Q: What does PBEsol+DMFT give for A15 Mo₃Al (-2% strain applied along the [111] axis)?
A: The electronic specific-heat coefficient γ is 4.408 mJ/(mol K²).

Task: estimate the r²SCAN result for Sr2Pt4AgGa3 (P-4m2).
Answer: hull distance 42 meV per atom, E_coh 4.58 eV atom⁻¹, Fermi-level density of states 0.43 per eV per atom, bare linear specific-heat coefficient γ_b 10.2 mJ/(mol K²), theoretical density 10.63 g/cm3 and DFT+SOC formation energy -0.780 eV atom⁻¹

Q: What does PBEsol+DMFT give for Ni6CuAu (P2/m) (1 + 1 superlattice)?
A: The electronic specific-heat coefficient γ is 139.92 mJ/(mol K²).

Q: What does r²SCAN give for V4SiSe4S4 (F-43m)?
A: The isochoric heat capacity C_V at T = 50 K is 60 J/(mol K), the isochoric heat capacity C_V at T = 100 K is 157 J/(mol K), the isochoric heat capacity C_V at T = 200 K is 255 J/(mol K), the isochoric heat capacity C_V at T = 298 K is 289 J/(mol K), the isochoric heat capacity C_V at T = 600 K is 315 J/(mol K) and the isochoric heat capacity C_V at T = 1000 K is 321 J/(mol K).

Q: What does r²SCAN give for LaZrGe3 (P63/mmc)?
A: The hull distance is 2 meV per atom, the E_coh is 5.06 eV atom⁻¹, the Fermi-level density of states is 0.25 per eV per atom, the bare linear specific-heat coefficient γ_b is 2.95 mJ/(mol K²) and the theoretical density is 6.67 g/cm3.

Q: What does first-order quasi-harmonic phonons in HSE06 (with r2SCAN's k-mesh correction) give for cubic Sr₆Mg₂₃ (Fm3̄m)?
A: The orientationally averaged CLTE at T = 300 K calculated with HSE06 is 22.3 ppm/°C, the HSE06 Grüneisen parameter γ at 300 K is 1.34, the HSE06-calculated thermal pressure slope α_V·K_T at 300 K is 1.85 MPa/K, the B_Reuss at 300 K from HSE06 is 26.3 GPa, the HSE06 isobaric heat capacity at 300 K is 719 J/(mol K) and the HSE06 volume at 300 K including vibrational effects is 29.41 A^3/atom.
In experiments on it, the volume is 28.60 Å³/atom (diffraction).

Task: estimate the r²SCAN result for CaYPd4Ge2 (P-6m2).
Answer: hull distance 87 meV per atom, E_coh 4.57 eV atom⁻¹, Fermi-level density of states 0.49 per eV per atom, bare linear specific-heat coefficient γ_b 9.36 mJ/(mol K²) and theoretical density 7.72 g/cm3

Q: What does r2SCAN+DMFT at 600 K with a fixed double counting give for cubic Zr₂Co₃RhIn₂ (Pn3̄m) (double counting: fixed, bands: r2scan, kelvin: 600)?
A: The smaller of the magnetic-ion shares of the valence and conduction band edge states in DMFT, taken as 0 when no gap exists or a wide band sets it is 0.00 % and the electronic heat capacity coefficient by DMFT is 52.0 mJ/(mol K²).